- TaGa2Ge2 (Pn-3m): r²SCAN density 7.44 g/cm³, energy above competing phases 149 meV/atom, cohesive energy 4.29 eV/atom, states at Fermi level 0.46 per eV per atom
- Ni2GeSi (Pmc21): r²SCAN (remark: without LO-TO splitting) highest zone-center phonon frequency 382 cm⁻¹
- RaReF6 (R-3m): r²SCAN net magnetic moment 0.4 μB per atom
- α-strontium metasilicate: rigid-ion Morse (force field) volume 15 Å³ per atom [experimental value: volume 14.92 Å³/atom (293 K, diffraction)]
- RuAg3Co2 (P3m1): PET-OMat-S (machine-learned potential) formation energy 0.3 eV per atom
- Cs2YbIBrCl2 (I4mm): r2SCAN+rVV10 distance to the next valence band 0.00 eV
- C-type yttria, nearest-neighbor V(O)–Ca(Y) pair: HSE (remark: the host may rearrange around Ca_Y(+1)) binding energy (positive if they attract) (Fermi level at the host's own trapped hole's level) 0.23 eV
- In4NP2As (Pm): PET-OMAD-S (machine-learned potential) (remark: without LO-TO splitting) highest zone-center phonon frequency 480 cm⁻¹
- C24H16N2 (P-1): r2SCAN+rVV10 energy above hull 227 meV/atom, cohesive energy 5.44 eV/atom, density 1.36 g/cm³
- NaPuCl6 (Fm-3m): r2SCAN+U energy above hull 111 meV/atom, density 2.64 g/cm³
- WNiPd (Pmmn): r²SCAN shear modulus 106 GPa, Young's modulus 281 GPa
- RbBaF6 (Pm-3): r²SCAN electrons per atom (filled shells, Rb 4p) 6.0, band centre from the valence band top (filled shells, Rb 4p) -6.23 eV, electrons per atom (filled shells, Ba 5p) 5.9, band centre from the valence band top (filled shells, Ba 5p) -7.69 eV, electrons per atom (filled shells, F 2p) 5.4, band centre from the valence band top (filled shells, F 2p) -1.02 eV
- ScTe (scandium monotelluride) (P6_3/mmc), -1% biaxial strain in the (0001) plane: GAM calculated band gap 0.0 eV
- NaCd2GaF8 (Cmmm): r²SCAN mean Bader basin volume (Na) 8.4 Å³, mean Bader basin volume (Cd) 14.6 Å³, mean Bader basin volume (Ga) 6.5 Å³, mean Bader basin volume (F) 15.2 Å³
- LaPt2AlSi (P4/nmm): r²SCAN permittivity at 633 nm (ε1) -3.6, permittivity at 633 nm (ε2) 9.9
- VMn2Ni9 (P4/mmm): r²SCAN plasma frequency 2.54 eV, rms Fermi velocity 2.25 ×10⁵ m/s, resistivity times mean free path 19.9 ×10⁻¹⁶ Ω m², lowest plasma frequency 0.93 eV, highest plasma frequency 3.04 eV, resistivity times mean free path along best axis 13.7 ×10⁻¹⁶ Ω m²